Laboratory data

[measured] H2C4S4O (P21/c, 44 atoms per cell, 293 K, diffraction): unit cell volume = 671.8 Å³
[measured] CdSe (zincblende, F-43m, 8 atoms per cell, 300 K): unit cell volume = 225 Å³
[measured] Ti (bcc, Im-3m, 2 atoms per cell): unit cell volume = 36.59 Å³
[measured] U2Cl5O2 (Cmmm, 18 atoms per cell, X-ray diffraction): unit cell volume = 473 Å³
[measured] ThCu2 (C32, P6/mmm, Z = 1): unit cell volume = 58.16 Å³
[measured] UO2 (cubic, Fm-3m, Z = 4): unit cell volume = 164.7 Å³
[measured] Lu2Mn2O7 (Fd-3m, 88 atoms per cell, powder): unit cell volume = 945.5 Å³
[measured] FeHO2 (Pnma, Z = 4, 273 K, diffraction): unit cell volume = 138.1 Å³
[measured] GeLiPr (modified Fe2P type, P-62m, 9 atoms per cell): unit cell volume = 202.7 Å³
[measured] Co2CrAl (L21, Fm-3m, 16 atoms per cell): unit cell volume = 189.1 Å³
[measured] FeH12C4S4N10 (P-1, 31 atoms per cell, 273 K, diffraction): unit cell volume = 357.3 Å³
[measured] Tl2SnF6 (P-3m1, Z = 1, powder X-ray diffraction): unit cell volume = 156.7 Å³
[measured] Ge2As2Te5 (trigonal, P-3m1, 9 atoms per cell): unit cell volume = 245.7 Å³
[measured] KIn9Ni2 (P6/mmm, Z = 1, 293 K, diffraction): unit cell volume = 283.7 Å³
[measured] Ni3B7IO13 (F-43c, 192 atoms per cell, diffraction): unit cell volume = 1744 Å³
[measured] CsSrF3 (Pm-3m, Z = 1): unit cell volume = 107.2 Å³
[measured] H9C3NCl (P-1, Z = 2, 293 K, diffraction): unit cell volume = 261.8 Å³
[measured] GdCo3 (PuNi3 type, R-3m, hexagonal axes, 36 atoms per cell, powder, Debye-Scherrer X-ray diffraction): unit cell volume = 537 Å³
[measured] N2H12ZnC6O8S3 (P21, Z = 2, 291 K, diffraction): unit cell volume = 665.3 Å³
[measured] SrFe12O19 (magnetoplumbite, P63/mmc, 64 atoms per cell): unit cell volume = 691.1 Å³
[measured] Y (hcp, P63/mmc, 2 atoms per cell, 298 K): unit cell volume = 66.24 Å³
[measured] Sc2CrRh5B2 (P4/mbm, Z = 2, 298 K): unit cell volume = 267.9 Å³
[measured] PdS2 (Pbca, 12 atoms per cell, diffraction): unit cell volume = 227.8 Å³
[measured] EuB6 (Pm-3m, 7 atoms per cell, polycrystal): unit cell volume = 73.24 Å³